1. SrCaRh2In4 (space group Amm2): r2SCAN meta-GGA mean atomic volume 23.1 Å3/atom
2. BaMg<sub>2</sub>MnTe<sub>4</sub> (space group Cmcm): r2SCAN+rVV10 mean atomic volume 30.3 Å3/atom
3. Ba<sub>2</sub>SSe (space group R-3m): DFT-LDA mean atomic volume 32.7 Å3/atom
4. BONH<sub>2</sub> (space group P1): r2SCAN meta-GGA mean atomic volume 8.0 Å3/atom
5. Co<sub>2</sub>NiSn (space group P4/mmm): r2SCAN meta-GGA mean atomic volume 13.0 Å3/atom
6. Na<sub>3</sub>Nb<sub>2</sub>BiO<sub>9</sub> (space group P-3m1): r2SCAN meta-GGA mean atomic volume 12.8 Å3/atom
7. Ba<sub>3</sub>Ag<sub>4</sub>Bi<sub>4</sub> (space group Immm): r2SCAN+rVV10 mean atomic volume 29.7 Å3/atom
8. InAsO<sub>4</sub> (space group Cmcm): r2SCAN meta-GGA mean atomic volume 13.2 Å3/atom
9. TaRu<sub>3</sub>Ge<sub>2</sub> (space group P4/mmm): r2SCAN meta-GGA mean atomic volume 14.3 Å3/atom
10. wurtzstannite Cu<sub>2</sub>ZnSnS<sub>4</sub>, (010)-plane biaxial strain: +1.2%: r2SCAN meta-GGA mean atomic volume 20.1 Å3/atom [measured: unstrained Cu2ZnSnS4 (I-4): volume = 20.02 Å³/atom (293 K, diffraction)]
11. Nb<sub>2</sub>Cr<sub>2</sub>C<sub>3</sub> (space group C2/m): r2SCAN meta-GGA mean atomic volume 11.1 Å3/atom
12. Fe<sub>2</sub>BP<sub>3</sub>O<sub>12</sub> (space group P6<sub>3</sub>/m): rVV10 mean atomic volume 11.8 Å3/atom [measured: volume = 11.49 Å³/atom (293 K, diffraction)]
13. K<sub>2</sub>ScTlCl<sub>6</sub> (space group R3), R3 ordering, 30% unlike pairs: PET-OMat-S (machine-learned potential) mean atomic volume 32.6 Å3/atom
14. CsSnH (space group P2<sub>1</sub>/m): r2SCAN+rVV10 mean atomic volume 33.0 Å3/atom
15. MoNi<sub>2</sub>Au (space group P4/mmm): r2SCAN meta-GGA mean atomic volume 13.4 Å3/atom
16. C<sub>8</sub>H<sub>6</sub>O<sub>4</sub>S<sub>2</sub>W (space group P-1), under an applied pressure of 1 GPa: r2SCAN+D3(BJ) (remark: doubtful: the cell isn't fully relaxed) mean atomic volume 12.1 Å3/atom [measured: C8H6O4S2W (P-1) at ambient pressure: volume = 13.60 Å³/atom (100 K, diffraction)]
17. Mo<sub>2</sub>Sn<sub>3</sub>Sb (space group Fmm2): SOGGA11 mean atomic volume 21.2 Å3/atom
18. CaYAgAu (space group F-43m): r2SCAN meta-GGA mean atomic volume 23.4 Å3/atom
19. NaScSe2O6 (space group Pnma): r2SCANh mean atomic volume 14.2 Å3/atom [measured: volume = 14.24 Å³/atom (298 K, diffraction)]
20. La<sub>3</sub>Al<sub>5</sub>S<sub>12</sub> (space group Ia-3d): r2SCAN meta-GGA mean atomic volume 21.9 Å3/atom
21. Zn<sub>4</sub>SiO<sub>6</sub> (space group I-4): HSE06 hybrid DFT mean atomic volume 11.6 Å3/atom
22. In<sub>7</sub>Cl<sub>9</sub> (space group Pa-3): r2SCAN+rVV10 mean atomic volume 27.3 Å3/atom
23. Ba2Sn2S3O3 (space group Fmmm): SevenNet-l3i5 (machine-learned potential) mean atomic volume 20.3 Å3/atom
24. Na3CoGa3O8 (space group R-3m): r2SCAN+U mean atomic volume 10.7 Å3/atom
25. GaAl<sub>2</sub>SI<sub>5</sub> (space group P-1): r2SCAN meta-GGA mean atomic volume 44.4 Å3/atom
26. Ba3Ir2Ga3 (space group Cmcm): r2SCAN meta-GGA mean atomic volume 27.0 Å3/atom
27. Co<sub>2</sub>PtPd (space group P4/mmm), -1% strain applied along the [001] axis: SevenNet-l3i5 (machine-learned potential) mean atomic volume 13.5 Å3/atom
28. CuTiSn<sub>2</sub>S<sub>5</sub> (space group Cmc2<sub>1</sub>): r2SCAN+rVV10 mean atomic volume 20.2 Å3/atom
29. Ruddlesden-Popper Ba2SnO4 (space group I4/mmm): TM mean atomic volume 16.5 Å3/atom [measured: volume = 16.17 Å³/atom (diffraction)]
30. In<sub>3</sub>Al<sub>2</sub>P<sub>3</sub>Sb<sub>2</sub> (space group Imm2), -0.5% strain applied along the [100] axis: DFT (PBEsol) mean atomic volume 26.6 Å3/atom
31. KLi4NBr2 (space group R-3m): MACE-MPA-0 (machine-learned potential) mean atomic volume 18.1 Å3/atom
32. K<sub>6</sub>NiSi<sub>2</sub>O<sub>8</sub> (space group P-1): r2SCAN+U mean atomic volume 16.8 Å3/atom